Simulation summary

## alpha-P3N5 (#15)
r2SCAN results
static permittivity: 8.0
expt.: P3N5 (amorphous): static permittivity 4.4 (film, 298 K, plasma-deposited, independent of frequency)

## Gd6WO12 (R-3)
PBEsol+U results
static permittivity: 23.5

## AsP3 (R3)
r2SCAN+D4 results
static permittivity: 15.1

## YNbRh2Bi2 (#31)
r2SCAN results
static permittivity: 26.1

## ScIn2YN4 (#160)
PBEsol results
static permittivity: 43.9

## LiScTe2 (#164)
PBEsol results
remark: doubtful
static permittivity: 24.1

## Rb2K2SeS (#31), (010) plane strained biaxially by +1%
r2SCAN results
static permittivity: 8.2

## KLi4NBr2 (#166)
r2SCAN results
static permittivity: 9.8

## Zn4As2IBr (#82), +1.6% biaxial (100) strain at constant perpendicular cell length
PBEsol results
remark: doubtful
static permittivity: 17.4

## Na2ScSbS4 (#10)
PBEsol results
static permittivity: 25.8

## RbNbO3 (R3m)
r2SCAN results
static permittivity: 19.9
expt.: RbNbO3 (Amm2): static permittivity 76 (powder, 200 K, dielectric measurement)

## Sr3Gd4O9 (#146)
r2SCAN and HSE06 results
static permittivity: 18.4

## Hf2SnTiO8 (#35)
r2SCAN+D3(BJ)-ATM results
static permittivity: 37.0

## GaCrSbO6 (P42nm)
r2SCAN+U and HSE06 results
static permittivity: 20.5

## Te4O9 (R-3)
r2SCAN and r2SCAN+rVV10 results
static permittivity: 16.6

## Gd(NO3)(OH)2 (P21)
r2SCAN+rVV10 and HSE06 results
static permittivity: 7.6